formula & symmetry & theory & average volume per atom [Å^3/atom] & measured \\
\hline
MgAl2O4 spinel & Fd-3m & MACE-MPA-0+D3(BJ) (machine-learned potential) & 10 & volume 9.42 Å³/atom (diffraction) \\
Ag3Zn2Al & P4/mmm & DFT-r2SCAN & 16 & - \\